DFT results

formula & symmetry & case & lab value & functional & remark & result \\
\hline
Bi$_{4}$GeS$_{7}$ & Cm, no. 8 & - & - & r2SCAN shifted to the HSE06 gap+SOC & - & principal index of refraction at λ = 589 nm with vibration direction 11° from c 4.16; index of refraction for b-polarized light (589 nm) 4.52; real part of the refractive index at 589 nm with the electric field 26° off the a axis 4.38 \\
Mn$_{2}$Pd$_{4}$SnSb & R-3m, no. 166 & - & - & r2SCAN meta-GGA & metallic, and in good metals electrons carry most of the heat & ratio of bulk modulus to shear modulus 4.97; longitudinal elastic wave velocity (v$_{l}$) 4.13 km/s; speed of sound (transverse waves) 1.65 km/s; Debye-averaged speed of sound 1.87 km/s; T$_{D}$ 218 K; glass limit of κ$_{lat}$ 0.64 W/(m·K) \\
CuCdAs & P63mc & - & - & HSE06 hybrid DFT & - & minimum optical phonon frequency ω$_{min}$ at the Γ point (imaginary modes negative) 19.72 1/cm \\
Na$_{4}$TbY$_{3}$Te$_{8}$ & R-3m, no. 166 & - & - & r2SCAN+rVV10 & - & heat of formation -1.6 eV atom⁻¹ \\
Ni$_{2}$AuZn & Cmmm, no. 65 & - & - & DFT (PBEsol) & - & minimum optical phonon frequency ω$_{min}$ at the Γ point (imaginary modes negative) 60.36 1/cm \\
InGa3N4 & Cm & In 3d core level, reference: indium, in space group 139 & - & r2SCAN meta-GGA & - & core-level binding energy referenced to the VBM 442.99 eV; core-level shift -0.91 eV; initial-state contribution to the core-level shift -2.10 eV; core-hole screening contribution to the binding energy shift 1.19 eV \\
HfNi$_{2}$Cu & I-4m2, no. 119 & - & - & SevenNet-l3i5 (machine-learned potential) & - & minimum optical phonon frequency ω$_{min}$ at the Γ point (imaginary modes negative) 131.4 1/cm \\
CuHg$_{2}$BS$_{4}$ & I-4, no. 82 & - & - & Boltzmann equation in the hybrid HSE06 & - & relative coherence contribution to the lattice thermal conductivity at room temperature (HSE06) 12.46 %; lattice thermal conductivity anisotropy ratio κ$_{max}$/κ$_{min}$ at room temperature (BTE, HSE06) 1.26; smallest principal value of the HSE06 BTE lattice thermal conductivity tensor at room temperature 0.94 W/(m·K); HSE06 average phonon linewidth-to-frequency ratio at room temperature 4.5 %; average κ$_{L}$ at room temperature (HSE06, BTE) 1.10 W/(m·K) \\
titanium(IV) sulfide & R3m, no. 160 & - & TiS2 (C2/m): volume 39.12 Å³/atom (diffraction) & r2SCAN+D3(BJ) & - & average volume per atom 19 Å3/atom \\
2H-niobium diselenide & - & substitutional W on the Nb site (W$_\text{Nb}$), 1 in every 8 substituted & - & GFN1-xTB (tight binding) & - & density of states within about 0.4 eV of the Fermi energy 1.023 states/eV per atom \\
Pb$_{3}$Zn$_{2}$SeTe$_{4}$ & R3m, no. 160 & - & - & optB88-vdW & - & conduction-band effective mass 0.50 m_0 \\
EuIrSn2 & Cmcm & - & - & r2SCAN meta-GGA & - & B$_{0}$ 78 GPa \\
Ca$_{5}$Cr$_{3}$O$_{13}$ & P1, no. 1 & - & - & r2SCAN+U shifted to the HSE06 gap & - & calculated absorption threshold measured from the band-gap energy 0.00 eV; E$_{onset}$ (direct absorption, α = 10/μm) 1.37 eV; direct absorption coefficient at 589 nm 1.1 per μm; photovoltaic efficiency limit of a 0.5 μm film from direct optical transitions 30.4 % \\
Na3CeY2Se6 & C2/m & - & - & r2SCAN+rVV10 & - & average volume per atom 26 Å3/atom \\
Ag$_{5}$(PO$_{4}$)Se & P4/nmm, no. 129 & - & - & HSE06+SOC & - & 900 K conductivity-to-relaxation-time ratio (undoped) 0.0019 ×10¹⁸ per Ω m s \\
non-crystalline zirconium lanthanum oxynitride (Zr$_{0.92}$La$_{0.08}$O$_{1.627}$N$_{0.222}$) & - & - & - & r2SCAN+rVV10 & a learned potential made the glass & harmonic c$_{V}$ at 500 K 0.515 J g⁻¹ K⁻¹; harmonic c$_{V}$ at 600 K 0.531 J g⁻¹ K⁻¹ \\
PrBi$_{2}$O$_{4}$Br & P4/mmm, no. 123 & free carriers (electrons) & - & HSE06 hybrid DFT & - & 900 K Seebeck coefficient when doped to 1e+18 carriers per cubic centimeter -484 μV K⁻¹; 900 K Seebeck coefficient when doped to 1e+19 carriers per cubic centimeter -289 μV K⁻¹; 900 K Seebeck coefficient when doped to 1e+20 carriers per cubic centimeter -120 μV K⁻¹ \\
lanthanum oxyfluoride & Pnma, no. 62 & - & - & r2SCAN shifted to the HSE06 gap & - & E$_{onset}$ (direct absorption, α = 1/μm) 6.56 eV; calculated absorption threshold measured from the band-gap energy 0.06 eV; E$_{onset}$ (direct absorption, α = 10/μm) 6.63 eV; direct absorption coefficient at 589 nm 0.00 per μm; photovoltaic efficiency limit of a 0.5 μm film from direct optical transitions 0.0 % \\
Mn$_{2}$Al$_{3}$ & P-1, no. 2 & - & - & r2SCAN meta-GGA & - & elastic stiffness constant C$_{11}$ 227 GPa; elastic stiffness constant C$_{12}$ 33.8 GPa; elastic stiffness constant C$_{13}$ 37.4 GPa; elastic stiffness constant C$_{22}$ 231 GPa; elastic stiffness constant C$_{23}$ 19.0 GPa; elastic stiffness constant C$_{33}$ 229 GPa \\
Cu$_{2}$CdGeTe$_{2}$S$_{2}$ & C2, no. 5 & Te vacancy (V$_\text{Te}$), at the allowed chemical potentials that minimize its formation energy & - & r2SCAN with HSE06 band edges & further charges may be stable & formation energy E$_{f}$ of the defect with charge 0 for a Fermi level at the top of the valence band 1.47 eV \\
Ni$_{27}$Si$_{36}$N & Cm, no. 8 & without spin polarization & - & r2SCAN meta-GGA & - & mass density 5.35 g/cm³; E$_{coh}$ 5.02 eV atom⁻¹; D(E$_{F}$) 0.296 per eV per atom \\
(001) ZrTl surface & Cmcm, no. 63 & - & - & r2SCAN meta-GGA & - & surface energy 1.0 J/m2 \\
Co48Si23C & Pm & - & - & r2SCAN meta-GGA & - & calculated band-gap energy 0.0 eV \\
MgZrPd$_{2}$ & Fm-3m, no. 225 & - & - & r2SCAN meta-GGA & - & heat of formation -0.7 eV atom⁻¹ \\